formula & space group & case & method & remark & result & expt. \\
\hline
ordered Ga₀.₅Al₀.₅Te & P6̄m2 & - & HSE06 with spin–orbit coupling & - & Seebeck coefficient at zero doping and T = 600 K 71 uV/K & - \\
Er4(Te4O10)(SO4)4 & P-1 & - & r2SCAN meta-GGA & - & K0 27 GPa & - \\
β-AuSe & - & - & HSE06 hybrid DFT & - & calculated fundamental gap including spin–orbit effects 0.00 eV & band gap = 0.6 eV (α, bulk) \\
TiP-type HfAs & P63/mmc & holes & r²SCAN with spin–orbit coupling & The undoped crystal's own electrons and holes change the coefficient by 10 μV/K or more up to 10²¹ per cm³ at 300 K, up to 10²¹ at 600 K and up to 10²¹ at 900 K, and the second set's often at heavier doping and lower temperature too. Those values, of which some even have their sign reversed, hang on the overlap, and on giving electrons and holes the same relaxation time. r2SCAN can close a real gap. HSE06 gives these bands no gap & absolute Seebeck coefficient S(T = 600 K) at doping level N = 1e+18 cm⁻³ -25 uV/K; absolute Seebeck coefficient S(T = 600 K) at doping level N = 1e+19 cm⁻³ -25 uV/K; absolute Seebeck coefficient S(T = 600 K) at doping level N = 1e+20 cm⁻³ -24 uV/K; absolute Seebeck coefficient S(T = 600 K) at doping level N = 1e+21 cm⁻³ -5 uV/K & - \\
BeZn₃Te₄ & I4̄2m & zinc on the beryllium site (Zn_Be), in the growth limit that most favours this defect & r²SCAN+rVV10 with HSE06 band edges & - & defect formation energy at mid-gap 0.04 eV & - \\
SnGe₂As₃ & C2/m & - & r²SCAN+rVV10 & - & rms vibrational amplitude of tin along a single axis at T = 298 K 0.111 angstrom; rms vibrational amplitude of germanium along a single axis at T = 298 K 0.113 angstrom; rms vibrational amplitude of arsenic along a single axis at T = 298 K 0.115 angstrom & - \\
film of VIr₃ on 3C-SiC (001) & - & - & r2SCAN meta-GGA & - & interfacial energy γ 1.52 J/m2 & - \\
AlAu₆Ti₅ & Immm & - & r2SCAN meta-GGA & - & enthalpy of formation -0.45 eV/atom & - \\
hexagonal GaN (112̄0) on top of cubic GaP (110), coincidence cell 2 & - & - & r²SCAN+rVV10 with HSE06 band edges & - & valence band discontinuity ΔEv (positive if higher in the film) -1.19 eV; conduction band discontinuity ΔEc (positive if higher in the film) -0.207 eV & - \\
Al₂SiO₅ & Pnnm & - & r2SCAN meta-GGA & - & enthalpy of formation -3.21 eV/atom & formation enthalpy = -2591.7 kJ/mol (andalusite, 298 K) \\
HfZrC2 & P-3m1 & - & SOGGA & - & enthalpy of formation -0.87 eV/atom & - \\
MgCl₂ & I4̄2d & - & N12 & doubtful: it relaxed to a cell whose proportions differ from the given one's by over 8% & calculated lowest direct bandgap 5.950 eV & MgCl2 (R-3m): band gap = 7.5 eV (estimated from Cl K X-ray emission and absorption spectra) \\